Simulation summary

compound	symmetry	functional	remark	formation energy [eV per atom]	expt.
CsNd3Se4	P63/mmc	r²SCAN+rVV10	-	-2.1	-
CuSiAsS	R3m	RPA@r²SCAN	-	-0.4	-
CoMn2O4	I41/amd	r²SCAN	-	-1.8	-
SbAsTe2Se	P3m1, trigonal	r²SCAN+rVV10	-	-0.1	-
Hf3CoNi2	P4/mmm	r²SCAN	-	-0.4	-
Ba2Cu2Se3	Pbam, orthorhombic	HSE06	-	-1.4	-
KH2PO4	P-1, triclinic	r²SCAN	-	-2.0	KH2PO4 (I-42d): formation enthalpy = -1569 kJ/mol, or -2.033 eV/atom (298 K)
YCuS2	P21/c, monoclinic	r²SCAN	-	-1.6	-
PdCu2Al3	P4/mmm, tetragonal	r²SCAN+rVV10	-	-0.4	-
WSe2	C2/m, monoclinic	r²SCAN+rVV10	-	-0.5	WSe2 (P63/mmc): formation enthalpy = -185.5 kJ/mol (powder, 298.15 K, fluorine combustion calorimetry)
ScMn2 Laves phase	-	PBE+D3	-	-0.2	-
Y6Pt2Se3S	C2/m, monoclinic	r²SCAN	-	-1.8	-
InGaO	P21/c, monoclinic	r²SCAN	-	-1.2	-
ScTiAg4Al2	P4/mmm	optB88-vdW	-	-0.2	-
Gd4B2N5	C2/m	r²SCAN	-	-1.6	-
V3MoGe8	Immm, orthorhombic	r²SCAN	-	-0.1	-
PbHfO3	R3c	vdW-DF-C09	doubtful: it includes the strain energy of another functional's geometry	-2.9	-
GaNbO4	Pnc2, orthorhombic	r²SCAN	-	-2.5	-
PrZn2	Imma	r²SCAN	-	-0.4	-
Ca3BiP	Pnma, orthorhombic	r²SCAN+rVV10	-	-1.2	-
Sr2GaTcO6	Fm-3m, cubic	r²SCAN	-	-2.5	-
SrCa2Ni9	R-3m, rhombohedral	r²SCAN	-	-0.1	-
double perovskite Ba2InTaO6	-	HSE06	-	-2.8	-
Hf2Rh	I4/mcm, tetragonal	rev-vdW-DF2	doubtful: it includes the strain energy of another functional's geometry	-0.6	Hf2Rh (Fd-3m): formation enthalpy = -201 kJ/mol
Sc2MnGe2	C2/m, monoclinic	r²SCAN	-	-0.7	-
Au2AgCuIn2	C2	r²SCAN-L	doubtful: it includes the strain energy of another functional's geometry	0.0	-
SrCr2PaO8	I-4m2	r²SCAN+U	-	-2.7	-
LiNbSe3	R3c	PBEsol	-	-0.8	-
CaAs2	C2/m, monoclinic	r²SCAN	-	-0.8	-
AuCu3-type YPd3	-	PET-MAD (a learned potential that was trained on r²SCAN), at its own relaxed structure and not DFT's	-	-0.9	formation enthalpy = -316 kJ/mol (direct synthesis calorimetry)
Ce8Re13B12	R-3m, rhombohedral	r²SCAN	-	-0.4	-
Hf2Au	I4/mmm, tetragonal	vdW-DF-cx	-	-0.5	-